DFT results

compound  symmetry  case  method  remark  result
Zr–La–Hf–Nb–O glass (13 at.% Zr, 9.9 at.% La, 6.5 at.% Hf, 4.8 at.% Nb and 65.8 at.% O)  -  -  r2SCAN+rVV10  a learned potential made the glass; this method failed its lab check; its conductivities tend to be low  harmonic (Allen-Feldman) thermal conductivity at 100 K 0.418 W/m·K; harmonic (Allen-Feldman) thermal conductivity at 150 K 0.578 W/m·K; harmonic (Allen-Feldman) thermal conductivity at 200 K 0.695 W/m·K; harmonic (Allen-Feldman) thermal conductivity at 250 K 0.777 W/m·K; harmonic (Allen-Feldman) thermal conductivity at 400 K 0.904 W/m·K; harmonic (Allen-Feldman) thermal conductivity at 500 K 0.943 W/m·K
ordered Mg1.5Zn0.5Au  No. 164  pH: 7  a Pourbaix diagram (r2SCAN, with tabulated energies of ions and oxides)  -  Pourbaix decomposition energy at pH 7 and 1.23 V 3.48 eV/atom; proportion of atoms other than O and H forming aqueous or gaseous species at 1.23 V and pH 7 67 %; volume of oxygen-bearing solid decomposition products relative to the original volume at 1.23 V and pH 7 0.0
LaSrNaH6  No. 143  -  r²SCAN  -  average volume per atom 13.9 Å³/atom
Ba2NdAlO5  P21  at 300 K  r²SCAN  -  wavenumber below which modes carry 50% of the heat in a polycrystal with 100 nm grains 80 cm⁻¹; wavenumber below which modes carry 90% of the heat in a polycrystal with 100 nm grains 445 cm⁻¹